DFT results

[DFT-HSE06] beta-Ge3N4 in P63/m: calculated direct band gap = 3.78 eV
[DFT-HSE06] C12H12Cl6Cu2Zr in P21/m, no. 11: calculated direct band gap = 3.14 eV, calculated band gap in the presence of spin-orbit coupling = 3.09 eV
[DFT-HSE06] LiAg2RuF8 in P2/m: calculated direct band gap = 0.19 eV
[DFT-HSE06] tungsten difluoride dioxide in Cc, no. 9: calculated direct band gap = 4.72 eV, calculated band gap in the presence of spin-orbit coupling = 3.80 eV, calculated minimum direct band gap with spin-orbit coupling = 4.67 eV
[DFT-HSE06] SrSn2O3 in Pcca, no. 54: calculated direct band gap = 2.99 eV
[DFT-r2SCAN] Ba2BiAlO6 in Fm-3m, no. 225: calculated direct band gap = 0.27 eV, calculated band gap in the presence of spin-orbit coupling = 0.31 eV
[DFT-HSE06] tin(IV) fluoride in I4/mmm, no. 139: calculated direct band gap = 5.86 eV, calculated band gap in the presence of spin-orbit coupling = 5.67 eV, calculated minimum direct band gap with spin-orbit coupling = 5.84 eV
[DFT-HSE06] AgCuZrTe3 in C2/m, no. 12: calculated direct band gap = 0.85 eV, calculated band gap in the presence of spin-orbit coupling = 0.56 eV
[DFT-HSE06] Dy-BTC (C9H3DyO6) (remark: 4f levels left out): calculated direct band gap = 4.93 eV
[DFT-HSE06] Ba3CoN2F in P4/mmm, no. 123: calculated direct band gap = 0.27 eV
[DFT-HSE06] ordered BeTe0.75Se0.25 in I-42m, no. 121: calculated direct band gap = 2.74 eV, calculated band gap in the presence of spin-orbit coupling = 2.45 eV
[DFT-HSE06] Tc(SO4)2 in C2/c, no. 15: calculated direct band gap = 3.72 eV
[DFT-HSE06] ZrTiRh2Bi2 in Pm, no. 6: calculated direct band gap = 1.29 eV, calculated band gap in the presence of spin-orbit coupling = 1.23 eV, calculated minimum direct band gap with spin-orbit coupling = 1.23 eV
[DFT-HSE06] AlWO4 in C2/m: calculated direct band gap = 2.38 eV, calculated band gap in the presence of spin-orbit coupling = 2.31 eV
[DFT-HSE06] C10H9N3 in P-1: calculated direct band gap = 3.52 eV, calculated band gap in the presence of spin-orbit coupling = 3.45 eV
[HSE06+D3] tetragonal CsAuBr3 perovskite: calculated direct band gap = 1.05 eV [measured: band gap = 1.6 eV (optical measurement)]